Heusler LiNi2Ge (Fm-3m) by DFT-r2SCAN -> formation energy from the elements -0.3 eV atom⁻¹
Ti<sub>5</sub>Sb<sub>3</sub> (Pnma) by DFT-r2SCAN -> formation energy from the elements -0.6 eV atom⁻¹
HfMoPtS6 (Cm) by DFT (LDA) (remark: doubtful: it includes the strain energy of another functional's geometry) -> formation energy from the elements -0.9 eV atom⁻¹
Sc<sub>3</sub>InSe<sub>4</sub> (Pm) by r2SCAN+rVV10 -> formation energy from the elements -1.6 eV atom⁻¹
Ba<sub>5</sub>BiP<sub>2</sub> (I4/mcm) by r2SCAN+rVV10 -> formation energy from the elements -1.2 eV atom⁻¹
Ba<sub>2</sub>FeCd (R3m) by DFT-PBEsol -> formation energy from the elements 0.3 eV atom⁻¹
Mo5CrSi2 (P-4m2) by DFT-r2SCAN -> formation energy from the elements -0.3 eV atom⁻¹
B<sub>5</sub>P<sub>2</sub>As<sub>2</sub>Sb (R3m) by DFT-PBEsol -> formation energy from the elements 0.0 eV atom⁻¹
C<sub>14</sub>H<sub>15</sub>ClN<sub>2</sub>OPd (P-1) by r2SCAN+rVV10 -> formation energy from the elements -0.1 eV atom⁻¹
Zr4VWN6 (C2/m) by DFT (LDA) (remark: not the ground state; doubtful: it includes the strain energy of another functional's geometry) -> formation energy from the elements -1.9 eV atom⁻¹
Ta<sub>5</sub>S<sub>8</sub> (C2/m) by r2SCAN+rVV10 -> formation energy from the elements -1.2 eV atom⁻¹
ZnIn<sub>2</sub>SnCl<sub>6</sub> (P1) by r2SCAN+rVV10 -> formation energy from the elements -1.2 eV atom⁻¹
D019 Fe<sub>3</sub>Ge (P6<sub>3</sub>/mmc) by DFT-PBEsol -> formation energy from the elements -0.1 eV atom⁻¹
NaAuGe<sub>2</sub>Cl<sub>6</sub> (Pa-3) by DFT-r2SCAN -> formation energy from the elements -1.1 eV atom⁻¹
NaCl-type yttrium arsenide by DFT-PBEsol -> formation energy from the elements -1.6 eV atom⁻¹ [experiment: formation enthalpy -1.68 eV/atom (298 K, thermochemical tables)]
AgIn<sub>0.733</sub>Rh<sub>0.267</sub>O<sub>2</sub> (R-3m), random alloy by DFT-r2SCAN -> formation energy from the elements -1.1 eV atom⁻¹
Ti<sub>2</sub>W<sub>3</sub>O<sub>13</sub> (C222<sub>1</sub>) by r2SCAN+U -> formation energy from the elements -2.4 eV atom⁻¹
BaPb<sub>2</sub>IF<sub>5</sub> (P4/nmm) by DFT-r2SCAN -> formation energy from the elements -2.8 eV atom⁻¹
Al<sub>6</sub>PAs<sub>5</sub> (R3) by DFT-HSE06 -> formation energy from the elements -0.6 eV atom⁻¹
CaCd<sub>15</sub>Ge<sub>15</sub>SiAs<sub>32</sub> (P1) by HSEsol -> formation energy from the elements -0.2 eV atom⁻¹
Y<sub>2</sub>Os<sub>2</sub>CGe<sub>2</sub> (C2/m) by MACE-MPA-0 (machine-learned potential) -> formation energy from the elements -0.6 eV atom⁻¹
HgVSe<sub>2</sub> (P6<sub>3</sub>/mmc) by r2SCAN+rVV10 -> formation energy from the elements -0.6 eV atom⁻¹
LaRhGe<sub>2</sub> (Immm) by DFT-r2SCAN -> formation energy from the elements -0.9 eV atom⁻¹
La8LuSc5Al2O24 (P-1) by DFT-r2SCAN -> formation energy from the elements -3.7 eV atom⁻¹
NaAcPo2 (R-3m) by DFT-HSE06 -> formation energy from the elements -1.4 eV atom⁻¹
BaPb<sub>2</sub>(CO<sub>3</sub>)<sub>2</sub>F<sub>2</sub> (R-3m) by r2SCAN+rVV10 -> formation energy from the elements -2.2 eV atom⁻¹
Mg<sub>2</sub>Mn<sub>3</sub>O<sub>8</sub> (R-3m) by DFT-HSE06 -> formation energy from the elements -2.0 eV atom⁻¹
tetragonal platinum monosulfide by DFT-PBEsol -> formation energy from the elements -0.5 eV atom⁻¹ [experiment: formation enthalpy -20.18 kcal/mol (298 K)]
TlYbS<sub>2</sub> (P6<sub>3</sub>/mmc) by MACE-MPA-0 (machine-learned potential) (remark: doubtful: it relaxed to a cell whose proportions differ from the given one's by over 8%) -> formation energy from the elements -1.1 eV atom⁻¹
FeGeF<sub>6</sub> (P-1) by r2SCAN+U -> formation energy from the elements -2.6 eV atom⁻¹
BaRh<sub>2</sub>Cd (R-3m) by PET-OMat-S (machine-learned potential) -> formation energy from the elements -0.1 eV atom⁻¹
Mo<sub>20</sub>B<sub>11</sub>P (P422), nonmagnetic calculation by DFT-r2SCAN -> formation energy from the elements -0.4 eV atom⁻¹